Q: What does r2SCAN+rVV10 give for TaNF2 (Pnma)?
A: The E_f is -2.53 eV atom⁻¹.

Q: What does DFT-r2SCAN give for tetragonal strontium disilicide (P4_2/mmc)?
A: The E_f is -0.38 eV atom⁻¹.
In experiments on SrSi2 (I41/amd), the formation enthalpy is -120.9 kJ/mol (298 K, Knudsen effusion mass spectrometry and weight loss).

Q: What does DFT-r2SCAN give for orthorhombic LaTh3S4 (Cmmm)?
A: The E_f is -2.13 eV atom⁻¹.

Task: estimate the DFT-r2SCAN result for tetragonal Ta5Ga2Ge (I4/mcm).
Answer: E_f -0.34 eV atom⁻¹

Task: estimate the r2SCAN+rVV10 result for orthorhombic Rb2Au2TeSe (Amm2).
Answer: E_f -0.76 eV atom⁻¹

Task: estimate the DFT-r2SCAN result for hexagonal PbHgO3 (P6_3/mmc).
Answer: E_f -0.46 eV atom⁻¹

Q: What does r2SCAN+U+rVV10 give for monoclinic cobalt dihydroxide (C2/m)?
A: The E_f is -1.15 eV atom⁻¹.
Experiment gives Co(OH)2 (phase not stated) a formation enthalpy of -1.119 eV/atom (precipitated).

Task: estimate the r2SCAN+rVV10 result for trigonal Cs3Eu2Cl9 (P-3m1).
Answer: E_f -2.38 eV atom⁻¹

Q: What does DFT (LDA) give for monoclinic InGaNAs (Pm)?
A: The E_f is -0.11 eV atom⁻¹.

Task: estimate the MACE-MPA-0+D3(BJ) (machine-learned potential) result for tetragonal BaSr2Lu2O6 (I4/mmm).
Answer: E_f -3.26 eV atom⁻¹

Q: What does DFT-r2SCAN give for rhombohedral La3BiSn4O14 (R-3m)?
A: The E_f is -2.52 eV atom⁻¹.

Task: estimate the DFT-r2SCAN result for TiPd2O6 (P-31m).
Answer: E_f -1.34 eV atom⁻¹

Q: What does r2SCAN+U give for orthorhombic barium nickel trioxide (Pnma)?
A: The E_f is -1.88 eV atom⁻¹.

Task: estimate the SCAN result for Ba6Ga2N6H3F (P-1).
Answer: E_f -1.00 eV atom⁻¹

Task: estimate the MACE-MPA-0 (machine-learned potential) result for In3Ga2As4P (Cm).
Answer: E_f -0.28 eV atom⁻¹

Task: estimate the DFT-r2SCAN result for hexagonal Ti3Pt2Ga3 (P-62m).
Answer: E_f -0.73 eV atom⁻¹

Task: estimate the DFT-r2SCAN result for monoclinic YNi4 (C2/m).
Answer: E_f -0.30 eV atom⁻¹

Q: What does r2SCAN+rVV10 give for triclinic C16H10BrNO3 (P-1)?
A: The E_f is -0.15 eV atom⁻¹.

Task: estimate the DFT-r2SCAN result for cubic CoCu7Ga8Al8 (F-43m).
Answer: E_f -0.17 eV atom⁻¹

Q: What does DFT-HSE06 give for tetragonal Li2ZnSiTe4 (I-42m)?
A: The E_f is -0.63 eV atom⁻¹.

Q: What does rev-vdW-DF2 give for rhombohedral Sm2Ga2Te (R-3m)?
A: The E_f is -1.05 eV atom⁻¹.

Task: estimate the DFT-r2SCAN result for tetragonal CaAl2Si2 (I4/mmm).
Answer: E_f -0.24 eV atom⁻¹

Q: What does DFT-r2SCAN give for orthorhombic TiNbMn (Imma)?
A: The E_f is 0.06 eV atom⁻¹.

Q: What does r2SCAN+U give for orthorhombic CsFe2F6 (Pnma)?
A: The E_f is -2.77 eV atom⁻¹.